Calculated properties

CdHg2ZnTeS3 (Amm2)
functional: PBEsol
lowest zone-center optical phonon frequency (negative if imaginary): 23.93 cm⁻¹

CoGeIrMn (F4̄3m), at a pressure of 3 GPa
functional: PET-OMat-S (machine-learned potential)
lowest zone-center optical phonon frequency (negative if imaginary): 170.4 cm⁻¹

In₃P₆Sc₂Y (P3m1)
functional: MACE-MPA-0 (machine-learned potential)
lowest zone-center optical phonon frequency (negative if imaginary): 39.71 cm⁻¹

2H-S₂W (P6₃/mmc), +0.75% uniaxial deformation along [112̄0]
functional: rev-vdW-DF2
lowest zone-center optical phonon frequency (negative if imaginary): 26.02 cm⁻¹
lattice thermal conductivity (κxx + κyy + κzz)/3 at 300 K: 122.7 W/m·K
κph(300 K) perpendicular to the c axis: 182.6 W/m·K
c-axis component of the lattice thermal conductivity tensor at 300 K: 3.116 W/m·K
average lattice thermal conductivity of the isotopically pure crystal at 300 K: 170.4 W/m·K
expt.: unstrained S2W (P63/mmc): thermal conductivity 53 W/(m K) (bilayer), thermal conductivity 124 W/(m K) (in the basal plane, 295 K), thermal conductivity 2.9 W/(m K) (along c, 295 K, frequency-domain thermoreflectance)

Al₆NbTi₄W (C2/m)
functional: r2SCAN
lowest zone-center optical phonon frequency (negative if imaginary): 65.43 cm⁻¹

Sn₂ZnZr (P4/mmm)
functional: HSE06
lowest zone-center optical phonon frequency (negative if imaginary): 66.03 cm⁻¹

Pd₈STe (P4̄), -2.4% biaxial strain in (001), no Poisson relaxation
functional: CHGNet 0.3.0 (machine-learned potential)
lowest zone-center optical phonon frequency (negative if imaginary): 41.59 cm⁻¹

half-Heusler NiSbY
functional: PBEsol
lowest zone-center optical phonon frequency (negative if imaginary): 172.8 cm⁻¹
lattice thermal conductivity (κxx + κyy + κzz)/3 at 300 K: 9.508 W/m·K
average lattice thermal conductivity of the isotopically pure crystal at 300 K: 9.768 W/m·K
expt.: thermal conductivity 2.3 W/(m K) (300 K, lattice part)

L21 Co₂FeGe, +1.6% uniaxial deformation along [111]
functional: HSE06
lowest zone-center optical phonon frequency (negative if imaginary): 190.4 cm⁻¹

Au₃PdZn₄ (P4/mmm)
functional: PET-OMAD-S (machine-learned potential)
lowest zone-center optical phonon frequency (negative if imaginary): 47.74 cm⁻¹

CdZn4O5 (R3m), +3% biaxial strain in the (0001) plane
functional: r2SCAN
lowest zone-center optical phonon frequency (negative if imaginary): 40.35 cm⁻¹

Co₂SiTi (Fm3̄m)
functional: HSE06
lowest zone-center optical phonon frequency (negative if imaginary): 250.3 cm⁻¹

AsCuIn₂Se₂ (I4̄m2)
functional: WC
lowest zone-center optical phonon frequency (negative if imaginary): 38.98 cm⁻¹

BiCdSbSr₂ (Cmc2₁)
functional: HSE06
lowest zone-center optical phonon frequency (negative if imaginary): 43.85 cm⁻¹

C₂MoSc (P6₃/mmc)
functional: SG4
lowest zone-center optical phonon frequency (negative if imaginary): 119.9 cm⁻¹

AgH4MoNS4 (I-4)
functional: PET-OMAD-S+D3(BJ) (machine-learned potential)
lowest zone-center optical phonon frequency (negative if imaginary): -175.8 cm⁻¹

beta-BeO, +2% uniaxial deformation along [110], cell otherwise fixed
functional: HSE06
lowest zone-center optical phonon frequency (negative if imaginary): 198.4 cm⁻¹

BiHfTi₂ (P4/mmm), at the lattice parameters of Ti₂TaBi
functional: PBEsol
lowest zone-center optical phonon frequency (negative if imaginary): 108.7 cm⁻¹

AlGa₃P₂Sb₂ (P3m1)
functional: MACE-MPA-0 (machine-learned potential)
lowest zone-center optical phonon frequency (negative if imaginary): 44.12 cm⁻¹

BiInTe₂ (R3m)
functional: r2SCAN
lowest zone-center optical phonon frequency (negative if imaginary): 47.96 cm⁻¹

NbS₈Sn₃ (P3̄m1)
functional: LDA
remark: doubtful: it relaxed to a cell whose proportions differ from the given one's by over 8%
lowest zone-center optical phonon frequency (negative if imaginary): -59.20 cm⁻¹

Mn2Fe3 (C2/m)
functional: MEAM (force field)
lowest zone-center optical phonon frequency (negative if imaginary): 112.5 cm⁻¹

Al₆CoPt₄Rh (I4/mmm)
functional: PBEsol
lowest zone-center optical phonon frequency (negative if imaginary): 35.35 cm⁻¹

TaMo8 (I4/mmm), +1.5% shear strain between [001] and [100]
functional: EAM (force field)
lowest zone-center optical phonon frequency (negative if imaginary): 112.4 cm⁻¹

w-BN, shear strain of +0.75% between the [112̄0] and [11̄00] directions
functional: HSE06
lowest zone-center optical phonon frequency (negative if imaginary): 487.4 cm⁻¹

Ag₂As₂MgZn (P4̄m2)
functional: HSE12s
lowest zone-center optical phonon frequency (negative if imaginary): 31.63 cm⁻¹

InAl3As2Sb2 (R3m)
functional: PET-OMAD-S (machine-learned potential)
lowest zone-center optical phonon frequency (negative if imaginary): 35.95 cm⁻¹

SnB2TiS6 (R-3), +0.5% biaxial strain in the (0001) plane
functional: PET-OMat-S (machine-learned potential)
lowest zone-center optical phonon frequency (negative if imaginary): 38.34 cm⁻¹

AuH₅Rb₂ (I4mm)
functional: PET-OMAD-S (machine-learned potential)
lowest zone-center optical phonon frequency (negative if imaginary): 58.84 cm⁻¹

Cu₃Ta (P6₃/mmc)
functional: SevenNet-0 (machine-learned potential)
lowest zone-center optical phonon frequency (negative if imaginary): 42.46 cm⁻¹

Ruddlesden-Popper Fe₂O₆Sr₃ (I4/mmm), shear strain of +1.5% between the [001] and [110] directions
functional: PBEsol
remark: not the ground state
lowest zone-center optical phonon frequency (negative if imaginary): 88.01 cm⁻¹

AsNiSe (Pmn2₁)
functional: LDA
lowest zone-center optical phonon frequency (negative if imaginary): 109.2 cm⁻¹